{"compound": "Mg2CdHgSe4", "space_group": "I-42m, no. 121", "method": "PET-OMAD-S (machine-learned potential)", "energy of formation [eV/atom]": -0.8}
{"compound": "CaTi2O4", "space_group": "Cmcm, no. 63", "system": "substitutional rhenium impurity at the titanium site (Re_Ti), site fraction 1/12", "method": "DFT (PBEsol)", "density of states within about 0.4 eV of the Fermi level [states/eV per atom]": 0.383}
{"compound": "Ir2TiIn", "space_group": "P4/mmm, no. 123", "method": "r2SCAN meta-GGA", "shear modulus [GPa]": 81.6, "Young's modulus [GPa]": 216, "Poisson ratio": 0.33, "density [g/cm³]": 14.3, "hydrostatic bulk modulus [GPa]": 206, "universal anisotropy index": 0.35}
{"compound": "Ba2ZnBiP", "space_group": "P21/m, no. 11", "method": "r2SCAN+rVV10", "mean phonon frequency (Ba) [cm-1]": 79, "mean phonon frequency (Zn) [cm-1]": 133, "mean phonon frequency (Bi) [cm-1]": 66, "mean phonon frequency (P) [cm-1]": 226}
{"compound": "α-Mg2V2O7", "method": "r2SCAN meta-GGA", "nearest neighbours (V–O) [Å]": 1.64, "nearest neighbours (Mg–O) [Å]": 2.02}
{"compound": "Ga2O3", "space_group": "P63/mmc", "method": "r2SCAN meta-GGA", "remark": "without LO-TO splitting", "top optical phonon [cm-1]": 717, "experiment": "Ga2O3 (monoclinic beta, C2/m): highest zone-centre phonon = 766.7 cm⁻¹ (single crystal, 300 K, Raman scattering)"}
{"compound": "CdSiAsP", "space_group": "Cc, no. 9", "system": "vacant arsenic site (Va_As), at the defect's most favorable μ limit", "method": "r2SCAN with HSE06 band edges", "formation energy with Fermi level at valence band top (charge -3) [eV]": 6.96}
{"compound": "Li3Cr2PuS6", "space_group": "C2/m, no. 12", "method": "r2SCAN meta-GGA", "energy above hull [meV/atom]": 42, "cohesive energy [eV/atom]": 4.19, "density [g/cm³]": 4.42, "formation energy with spin-orbit coupling [eV/atom]": -1.458}
{"compound": "Ni2(O3)(SO4)", "space_group": "Pmn21", "method": "r2SCAN+U shifted to the HSE06 gap", "refractive index at 589 nm (along a)": 1.99, "refractive index at 589 nm (along b)": 1.83, "refractive index at 589 nm (along c)": 1.86}
{"compound": "Ti6C3S2", "space_group": "C2/m, no. 12", "system": "-2% equibiaxial strain in (100)", "method": "DFT (PBEsol)", "density of states within about 0.4 eV of the Fermi level [states/eV per atom]": 0.477, "energy relative to the unstrained cell [meV/atom]": 9.712, "mean in-plane stress, positive in tension [GPa]": -6.279}
{"compound": "K4MnNp3O12", "space_group": "Im-3m, no. 229", "method": "r2SCAN meta-GGA", "distance to the next valence band of its spin [eV]": 0.00}
{"compound": "Ni (001)/CuAlO2 (01−12) interface", "method": "r2SCAN+rVV10", "remark": "this method failed a lab check: a work of adhesion's change between two substrates", "work of separation [J/m²]": 1.80, "work of adhesion (at most twice the metal's surface energy) [J/m²]": 1.80, "contact angle [degrees]": 112}
{"compound": "pyrochlore Gd2Sn2O7", "method": "r2SCAN meta-GGA", "remark": "without LO-TO splitting", "top optical phonon [cm-1]": 733, "experiment": "highest zone-centre phonon = 741 cm⁻¹ (Raman)"}
{"compound": "Cs2Ni2PtSe4", "space_group": "Fmmm, no. 69", "method": "r2SCAN+rVV10", "electrons per atom (filled shells, Se 4p)": 4.6, "band centre from the valence band top (filled shells, Se 4p) [eV]": -3.38}
{"compound": "amorphous Zr50Hf42La8 oxide", "method": "r2SCAN+rVV10", "remark": "a learned potential made the glass", "harmonic heat capacity (500 K) [J/(g K)]": 0.406, "harmonic heat capacity (600 K) [J/(g K)]": 0.419}
{"compound": "P63/mmc CuAlO2(11-20) on P63mc AlN(11-20)", "method": "r2SCAN+rVV10 with HSE06 band edges", "valence offset (film less substrate) [eV]": 1.00, "conduction offset (film less substrate) [eV]": -1.14}
{"compound": "ordered Ba0.5Ca0.5Te2", "space_group": "P4/nbm, no. 125", "method": "r2SCAN+rVV10", "mean on site force constant (Ba) [N/m]": 64, "mean on site force constant (Ca) [N/m]": 53, "mean on site force constant (Te) [N/m]": 78}
{"compound": "Sr2CoIrO6", "space_group": "P-1, no. 2", "method": "HSE06 hybrid DFT", "sizes of the largest moments within atomic spheres (Co) [μB]": 2.64, "sizes of the largest moments within atomic spheres (Ir) [μB]": 1.23, "sizes of the largest moments within atomic spheres (O) [μB]": 0.21}
{"compound": "BaAu5", "space_group": "P6/mmm, no. 191", "system": "neutral vacant barium site (Va_Ba), μ_Ba at the Ba-rich limit", "method": "r2SCAN meta-GGA", "defect formation energy [eV]": 3.2}
{"compound": "BaCu2Te2Se6", "space_group": "P-1", "method": "r2SCAN+rVV10", "bulk over shear modulus": 1.95, "longitudinal sound speed [km/s]": 2.66, "transverse sound speed [km/s]": 1.47, "mean sound speed [km/s]": 1.64, "Debye temperature [K]": 162, "minimum lattice thermal conductivity [W/(m K)]": 0.34}
{"compound": "NaSr2LiCl6", "space_group": "R3, no. 146", "method": "HSE06 hybrid DFT", "calculated band gap [eV]": 6.8}
{"compound": "MnVO(PO4)", "space_group": "P-1", "method": "HSE06 hybrid DFT", "sizes of the largest moments within atomic spheres (Mn) [μB]": 4.09, "sizes of the largest moments within atomic spheres (V) [μB]": 1.53}
{"compound": "Ta2FePtSn2", "space_group": "I-42d, no. 122", "system": "interstitial hydrogen (H_i), at the defect's most favorable μ limit", "method": "r2SCAN with HSE06 band edges", "formation energy with Fermi level in mid gap [eV]": 1.09}
{"compound": "ordered Hf0.5Ti0.5Rh", "space_group": "P4/mmm, no. 123", "method": "r2SCAN meta-GGA", "shear modulus [GPa]": 43.3, "Young's modulus [GPa]": 121, "Poisson ratio": 0.40, "density [g/cm³]": 11.2, "hydrostatic bulk modulus [GPa]": 193, "universal anisotropy index": 0.21}
{"compound": "RhAs", "space_group": "Pnma", "method": "r2SCAN meta-GGA", "mean linear thermal expansion (1000 K) [ppm/K]": 12.0}
{"compound": "CsLiUBr6", "space_group": "P-31c, no. 163", "method": "r2SCAN+U", "effective density of valence states at 300 K [per cm³]": 9.4e+20, "distance to the next valence band of its spin [eV]": 0.00, "distance to the valence top of the other spin [eV]": 0.83}
{"compound": "Zr2TiMoC4", "space_group": "R3m, no. 160", "system": "neutral carbon self-interstitial (C_i), 32-atom simulation cell, with respect to the elemental phases", "method": "r2SCAN meta-GGA", "defect formation energy [eV]": 3.4}
{"compound": "BaMgH4", "space_group": "Cmcm", "method": "r2SCAN meta-GGA", "elastic constant (C44) [GPa]": 18.2, "elastic constant (C55) [GPa]": 52.1, "elastic constant (C66) [GPa]": 25.0}
{"compound": "β-MnB4O7 (100) surface", "system": "O termination above B", "method": "r2SCAN+U", "surface energy [J/m2]": 0.9}
{"compound": "CaF2", "space_group": "Fm-3m, no. 225", "system": "migration of the tin interstitial, fluorite-type, q = 0", "method": "r2SCAN meta-GGA", "remark": "r2SCAN's barrier changed by -0.34 eV from the smaller supercell to the larger, so it may not be converged in the cell's size", "migration barrier (in all three dimensions) [eV]": 1.02}
{"compound": "Mg2MnSbO6", "space_group": "P1, no. 1", "system": "T/K = 300", "method": "r2SCAN+U", "frequency below which heat is carried (50%) [cm-1]": 83, "frequency below which heat is carried (90%) [cm-1]": 200}
{"compound": "bilayer Mg3Si4O10(OH)2", "method": "r2SCAN+rVV10", "work of separation [J/m²]": 0.248, "shear stiffness [GPa/nm]": 21.9, "gap between the layers' outermost nuclei [Å]": 2.668}